In the lab, Cd2SiO4 (Fddd) shows a bulk modulus of 119.5 GPa (by diffraction, on a single crystal). We ran vdW-DF3-opt2, Reuss's bound, as under hydrostatic pressure on thenardite-type cadmium orthosilicate and found that its B_0 is 115 GPa.
We ran r²SCAN on ScY4La (C2/m) and found that its net spin moment is 0.00 μB per atom.